Computed values

CrTeS4 (P2/m)
functional: r²SCAN+rVV10
K/G: 1.41
longitudinal sound velocity vL: 4.31 km s⁻¹
shear wave velocity: 2.60 km s⁻¹
mean sound velocity vm: 2.88 km s⁻¹
Debye temperature: 310 K
minimum phonon thermal conductivity: 0.69 W/mK

IrPtZn4Ge2 (P-6m2, hexagonal)
functional: DFT (r2SCAN)
calculated SOC-corrected band gap: 0.00 eV

BaSrRhH5 (Imm2, orthorhombic)
functional: EV93
calculated band gap: 0.75 eV

TaSe4 (P4/mcc, tetragonal)
functional: DFT (r2SCAN)
N(EF) including spin-orbit coupling: 0.24 per eV per atom

Rb2AcBiSe4 (P2/m)
functional: r²SCAN+rVV10
mean atoms-in-molecules (AIM) charge on Rb: 0.79 e
mean atoms-in-molecules (AIM) charge on Bi: 1.19 e
mean atoms-in-molecules (AIM) charge on Ac: 1.99 e
mean atoms-in-molecules (AIM) charge on Se: -1.19 e

Mg2MoO4(SeO3) (P21, monoclinic)
functional: r²SCAN shifted to the HSE06 gap
direct absorption edge (α = 1 μm⁻¹): 5.36 eV
calculated E_onset − Eg: 0.03 eV
direct absorption edge (α = 10 μm⁻¹): 5.49 eV
direct absorption coefficient at 589 nm: 0.00 per μm
photovoltaic efficiency limit of a 0.5 μm film from direct optical transitions: 0.0 %

MnPd2As (Fm-3m, cubic)
functional: DFT (r2SCAN)
mean atoms-in-molecules (AIM) charge on Mn: 0.95 e
mean atoms-in-molecules (AIM) charge on Pd: -0.40 e
mean atoms-in-molecules (AIM) charge on As: -0.16 e

Ca16NiS15 (Im-3m, cubic)
functional: DFT (r2SCAN)
formation energy: -2.27 eV/atom

Cr2ZnN (R3m, rhombohedral)
functional: DFT (r2SCAN)
3d-projected local density of states at the Fermi level per eV per chromium atom: 0.35
3d-projected local density of states at the Fermi level per eV per zinc atom: 0.005
2p-projected local density of states at the Fermi level per eV per nitrogen atom: 0.041

Ba2NpMoO6 (I4/m, tetragonal)
functional: r²SCAN+U shifted to the HSE06 gap
calculated E_onset − Eg: 0.16 eV
direct absorption edge (α = 10 μm⁻¹): 2.06 eV
photovoltaic efficiency limit of a 0.5 μm film from direct optical transitions: 25.1 %

SeCl4 (C2/c)
functional: HSE06+D3
calculated band gap: 3.87 eV

C16H13ClO3S (P-1, triclinic)
functional: r²SCAN+rVV10
NN C–H separation: 1.08 Å
NN C–O separation: 1.36 Å
smallest carbon–carbon separation d_min: 1.37 Å
NN O–S separation: 1.44 Å
NN C–Cl separation: 1.74 Å

Rb2LiIrH6 (P-3m1, trigonal), (11-20) face, 5.9 Å film
functional: DFT (r2SCAN)
surface ionization potential: 3.95 eV

LiEuPS4 (I41/acd, tetragonal), at 300 K
functional: DFT (r2SCAN)
lattice thermal conductivity κL of an individual 100 nm crystallite along the a axis: 0.88 W/mK
lattice thermal conductivity along the b axis within a single 100 nm grain: 0.88 W/mK
κL along c in a single 100 nm grain: 0.60 W/mK

La3Au3Bi4 (I-43d), holes
functional: r²SCAN with spin–orbit coupling
remark: The undoped crystal's own electrons and holes change the coefficient by 10 μV/K or more up to 10¹⁸ per cm³ at 300 K, up to 10²⁰ at 600 K and up to 10²⁰ at 900 K, and the second set's often at heavier doping and lower temperature too. Those values, of which some even have their sign reversed, hang on the gap, and on giving electrons and holes the same relaxation time. r2SCAN usually makes a gap too narrow. HSE06 gives these bands a gap of 0.49 eV
thermopower S with 1e+18 carriers/cm³ at room temperature: 613 μV/K
thermopower S with 1e+19 carriers/cm³ at room temperature: 431 μV/K
thermopower S with 1e+20 carriers/cm³ at room temperature: 240 μV/K
thermopower S with 1e+21 carriers/cm³ at room temperature: 77 μV/K

2H-molybdenum(IV) selenide (P63/mmc, hexagonal)
functional: optB88-vdW
G_iso: 30.8 GPa
orientation-averaged Young's modulus: 75.9 GPa
isotropic Poisson ratio ν: 0.230
elastic stiffness constant C11: 168 GPa
elastic stiffness constant C12: 42.5 GPa
elastic stiffness constant C13: 11.6 GPa
experiment: C11 = 191 GPa (single crystal, micro-Brillouin light scattering), C12 = 49 GPa (single crystal, micro-Brillouin light scattering)